rhombohedral In4P3Sb (#160); PET-OMat-S (machine-learned potential); cell volume per atom 28.8 Å³/atom
tetragonal Ba2CaMoO6 (#87); r2SCAN+rVV10; cell volume per atom 14.6 Å³/atom [measured: Ba2CaMoO6 (Fm-3m): volume 14.71 Å³/atom (diffraction)]
triclinic C20H12FeN8Pt (#2); r2SCAN+rVV10; cell volume per atom 10.8 Å³/atom [measured: volume 11.27 Å³/atom (200 K, diffraction)]
CuAl6Si2 (P-62m); r2SCAN; cell volume per atom 15.5 Å³/atom
Ge4S2SeTe (Cm), at 0.5 GPa; PBEsol; cell volume per atom 21.5 Å³/atom
rhombohedral Sn2Ge2Si3 (#160); SCAN; cell volume per atom 24.8 Å³/atom
rhombohedral TiPt2Al4 (#166), (11-20) biaxial strain, ε = +1.5%; PBEsol; cell volume per atom 15.9 Å³/atom
tetragonal Y2Ni3SnGe4 (#115); r2SCAN; cell volume per atom 17.2 Å³/atom
GdNi4P2 (P42/mnm); r2SCAN; cell volume per atom 12.9 Å³/atom
Ba2B10O17 (P-1); PBE+D3; cell volume per atom 10.9 Å³/atom [measured: volume 10.64 Å³/atom (296 K, diffraction)]
Pt7Al (Fm-3m), at 4 GPa; r2SCAN; cell volume per atom 14.8 Å³/atom
orthorhombic CaS3 (#41), (001) biaxial strain, ε = -0.75%; LDA; cell volume per atom 20.2 Å³/atom
LiAc2PtO6 (P21/c); r2SCAN; cell volume per atom 12.7 Å³/atom
triclinic C4H12N4O7Zn (#2); r2SCAN+rVV10; cell volume per atom 8.4 Å³/atom [measured: volume 8.97 Å³/atom (296 K, diffraction)]
rhombohedral Mg5S6 (#166); HSE06; cell volume per atom 18.2 Å³/atom
trigonal CaYTe2 (#164); vdW-DF-cx; cell volume per atom 29.6 Å³/atom